Calculated properties

r2SCAN+D4 gives AsITe in P21/m, No. 11 a smallest energy separation to the next band among states near the valence band maximum of 0.23 eV, a mh* along the lightest direction of 0.49 m_e, a largest principal effective mass of holes of 2.32 m_e, a splitting between the top two valence bands at the VBM of 0.58 eV and an electron effective mass averaged in the layer plane of 0.27 m_e.

r2SCAN+D4 predicts that 2H-MoSe2 has a smallest energy separation to the next band among states near the valence band maximum of 0.29 eV, a mh* along the lightest direction of 0.78 m_e, a largest principal effective mass of holes of 1.21 m_e, a splitting between the top two valence bands at the VBM of 0.96 eV and an electron effective mass averaged in the layer plane of 0.62 m_e. In experiments on MoSe2 (P63/mmc), the hole mass is 0.6 m_e (monolayer, 80 K, micro-ARPES).